Simulation summary

- Tl3DyTm2Se6 (space group #12): HSE06 (remark: 4f levels left out) calculated E_gap 1.62 eV
- CuAu2Zn3 (space group #123): r²SCAN calculated E_gap 0.00 eV
- BaNi(CO3)2 (space group #148): HSE06 calculated E_gap 5.25 eV
- EuRh3Ge7 (space group #167): r²SCAN calculated E_gap 0.00 eV
- Ba3SrRe2O9 (space group P63/m): HSE06 calculated E_gap 1.31 eV
- GeI2 (space group #164), 2D sheet, 1-layer-thick film: HSE06 calculated E_gap 2.83 eV
- PKU-5 (Al4B6O15): DD-RSH-CAM calculated E_gap 10.43 eV
- AgBi3O6 (space group #10): DSH calculated E_gap 2.04 eV
- Na3VTe4 (space group #160), at 4.5 GPa: PBEsol calculated E_gap 0.00 eV
- LaSc0.25Rh0.75O3 (space group #62), configurationally random alloy: HSE06 calculated E_gap 2.42 eV
- CaScMo2O8 (space group I-4): HSE06 calculated E_gap 1.81 eV
- In2Se3 (space group #109): r²SCAN+rVV10 calculated E_gap 1.76 eV [measured: In2Se3 (alpha (3R), rhombohedral layered, R3m): band gap = 1.25 eV (300 K, scanning tunnelling spectroscopy)]
- Cu2ZnIn2S5 (space group #8): HSE06 calculated E_gap 1.16 eV
- Li3MnRuO6 (space group C2): HSE06 calculated E_gap 2.59 eV
- InGaN (In fraction 0.117) (space group #186), configurationally random alloy: HSE06 calculated E_gap 2.76 eV
- MgPb3Sn2S6 (space group #156): HSE06 calculated E_gap 0.32 eV
- AcP (space group #166): HSE06 calculated E_gap 0.65 eV
- HfZr2Mg3 (space group #139), -2% isotropic strain within the (110) plane: PBEsol calculated E_gap 0.00 eV
- SrLaAgAu (space group #38): r²SCAN calculated E_gap 0.00 eV
- In3S4 (space group Fd-3m): HSE06 calculated E_gap 0.00 eV
- CuCmOTe (space group #129): HSE06 calculated E_gap 2.21 eV
- TaFeAl2 (space group #156): r²SCAN calculated E_gap 0.00 eV
- HgMg3Te2Se2 (space group Cmm2): HSE06 calculated E_gap 1.86 eV
- Cs2CmBr6 (space group P-3m1): HSE06 calculated E_gap 0.00 eV
- In4S3 (space group C2/m): HSE06 calculated E_gap 1.04 eV
- ordered NiMoSi1.5Ge0.5 (space group #99): optPBE-vdW calculated E_gap 0.00 eV
- SrCo2Ge2 (space group #139): optPBE-vdW calculated E_gap 0.00 eV
- ScMn6Ge6 (space group Immm): r²SCAN calculated E_gap 0.00 eV
- GeSe (space group #2): HSEsol calculated E_gap 0.00 eV [measured: GeSe (orthorhombic, Pnma): band gap = 1.16 eV]
- ordered Cd0.25Hg0.5Mg0.25S (space group #8): r²SCAN+rVV10 calculated E_gap 0.99 eV
- Ag10PtAu (space group #69), +3% isotropic strain within the (100) plane: HSEsol calculated E_gap 0.00 eV
- ordered Sn0.75Ge0.25Se (space group #6), uniaxially strained by -1.5% along [010]: DD-RSH-CAM calculated E_gap 0.83 eV